Simulation summary

r2SCAN+rVV10 shifted to the HSE06 gap predicts that BiTeBr [P63mc] has a calculated onset above band gap of 0.25 eV, an onset of direct absorption at 10 per μm of 2.53 eV, a direct absorption at 589 nm of 1.4 per μm and an efficiency of an ideal solar cell 0.5 μm thick by direct absorption of 21.6 %.
r2SCAN+rVV10 predicts that Ba2HfS4 [Pnma] has a mean electron effective mass of 0.57 m_e.
r2SCAN+rVV10 predicts that Sc3C2 [R-3m] has a states at the Fermi level of 0.26 per eV per atom.
r2SCAN+U gives GeV3O9 [Cc] a density of 3.24 g/cm³ and an energy above competing phases of 56 meV/atom.
MACE-MPA-0 (machine-learned potential) predicts that PbCdSn2TeSe3 [Pmm2] has a volume of 28.6 Å³/atom.
r2SCAN+rVV10 gives orthorhombic Ag3PS4(010) on top of trigonal HfSe2(0001) a work of separation of 0.29 J/m², a shortest distance across of 3.42 Å and an interface dipole of 0.12 eV.
r2SCAN+rVV10 predicts that CsTl2VSe4 [I-42m] has a volume of 31.7 Å³/atom.
r2SCAN with HSE06 band edges predicts that Mg vacancy in clinopyroxene MgGeO3 [C2/c] (site 4e at 0 0.73 0.25) (remark: further charges may be stable) has a transition level above valence band (-1/-2) of 2.20 eV and a transition level below conduction band (-1/-2) of 2.39 eV.
r2SCAN meta-GGA gives Ca2IrZn7 [P-4m2] an interband ε2 (3 eV) of 7.0 and an interband ε2 (5 eV) of 5.3.
r2SCAN+U+rVV10 predicts that Bi2NiHfO6 [P21/c] (remark: the magnetic order is undecided) has a largest atomic moment of 1.71 μB and a lead of parallel spins over the best other order of -1 meV per magnetic atom.
r2SCAN shifted to the HSE06 gap gives Na5EuTaP4 [Cc] a refractive index at long wavelengths of 2.49, an electronic permittivity of 6.19, a refractive index at 589 nm of 2.59, a birefringence at long wavelengths of 0.229, a birefringence at 589 nm of 0.396 and an onset of direct absorption at 1 per μm of 1.55 eV.
r2SCAN+rVV10 predicts that K2LiGaBi2 [Ibam] has an elastic constant (C44) of 8.7 GPa, an elastic constant (C55) of 16.3 GPa and an elastic constant (C66) of 10.6 GPa.
r2SCAN+rVV10 gives SrCaSeS [R3m] a density of 3.74 g/cm³, an energy above competing phases of 30 meV/atom and a cohesive energy of 4.89 eV/atom.
r2SCAN+rVV10 predicts that KAcS2 [R-3m] has a shear modulus of 23 GPa and a Young's modulus of 58 GPa.
r2SCAN+rVV10 gives IrBr2Cl [C2/m] a quadrupole coupling size (Cl) of 41.6 MHz and a highest NQR line (Cl) of 21.4 MHz.
r2SCAN meta-GGA gives BaAlGeH [P3m1] (remark: signs depend on the cell's orientation) a piezoelectric strain coefficient (d15) of 3.0 pC/N, a piezoelectric strain coefficient (d22) of 1.1 pC/N, a piezoelectric strain coefficient (d31) of -1.4 pC/N and a piezoelectric strain coefficient (d33) of -3.0 pC/N.
r2SCAN+rVV10 predicts that a vertical WSSe/MoTeS heterostructure of monolayers has a binding energy of 18.0 meV/Å², a spacing of 3.44 Å and an interface dipole of -0.122 eV.
HSE06 hybrid DFT predicts that Ca2Eu2BiAsO [I4mm] has a calculated band gap of 0.63 eV.
r2SCAN+SOC predicts that Au3ScO6 [P-1] (remark: The undoped crystal's own electrons and holes change the coefficient by 10 μV/K or more up to 10¹⁸ per cm³ at 900 K, and the second set's often at heavier doping and lower temperature too. Those values hang on the gap, and on giving electrons and holes the same relaxation time. r2SCAN usually makes a gap too narrow. HSE06 gives these bands a gap of 2.52 eV) has a undoped Seebeck coefficient with scattering by density of states (600 K) of 402 μV/K and a undoped Seebeck coefficient with scattering by density of states (900 K) of 60 μV/K.
r2SCAN+rVV10 predicts that Na3GdBr6 [P2_1/c] has a rms displacement at 298 K (Na, a) of 0.202 Å, a rms displacement at 298 K (Na, b) of 0.168 Å, a rms displacement at 298 K (Na, c) of 0.241 Å, a rms displacement at 298 K (Gd, a) of 0.140 Å, a rms displacement at 298 K (Gd, b) of 0.128 Å and a rms displacement at 298 K (Gd, c) of 0.140 Å.
HSE06 hybrid DFT predicts that delafossite PdCoO2 ([1-100]–[0001] shear strain: +1.5%) has a density of states within about 0.2 eV of the Fermi level of 0.077 states/eV per atom, an energy relative to the unstrained cell of 0.491 meV/atom and a shear stress of 1.032 GPa.
r2SCAN+rVV10 and r2SCAN gives CuMgInTe3 [Cm] a largest longitudinal e of 0.09 C/m², a largest longitudinal d of 1.9 pC/N, a largest shear d of 3.9 pC/N, a size of hydrostatic d of 0.2 pC/N, a largest longitudinal g of 20.2 mV m/N and a largest thickness coupling k2 of 0.1 %.
r2SCAN+SOC gives Fe5Co2 [C2/m] an orbital moments (spins along b, Co) of 0.066 μB.
r2SCAN meta-GGA gives Rh2Cd5 [Pbam] a formation energy of -0.20 eV/atom.
HSE06 hybrid DFT gives LaGeSbO6 [P312] a calculated band gap of 5.52 eV.
When MgGa2Se4 (I-4) is measured, the band gap is 2.96 eV (defect chalcopyrite-like, tetragonal, powder, 300 K, UV-Vis-NIR diffuse reflectance). HSE06 hybrid DFT predicts that defect chalcopyrite MgGa2Se4 has a calculated band gap of 2.92 eV.
r2SCAN meta-GGA predicts that Co5Ru [Cm] has a site moments (Ru) of 0.52 μB.
r2SCAN meta-GGA gives Mg2ZnGa9 [P4/mmm] (remark: elastically unstable) an elastic constant (C11) of 80.8 GPa, an elastic constant (C12) of 50.3 GPa, an elastic constant (C13) of 51.2 GPa, an elastic constant (C33) of 81.9 GPa, an elastic constant (C44) of -6.4 GPa and an elastic constant (C66) of 13.4 GPa.
HSE06 hybrid DFT gives Mn3SbO8 [P63mc] a calculated band gap of 0.00 eV.
r2SCAN+U predicts that Ca4MnF10 [R-3m] has a mean Bader basin volume (Ca) of 11.2 Å³, a mean Bader basin volume (Mn) of 10.2 Å³ and a mean Bader basin volume (F) of 14.0 Å³.
Experiment gives GdCr3(BO3)4 (R32) a highest zone-centre phonon of 1325 cm⁻¹ (powder, IR absorption in KBr). r2SCAN+U predicts that rhombohedral GdCr3(BO3)4 (remark: without LO-TO splitting) has a highest zone-center phonon frequency of 1331 cm-1.
r2SCAN meta-GGA gives LiZrCoSi [F-43m] (cell parameters taken from LiZrIrSi) a bulk modulus of 87 GPa.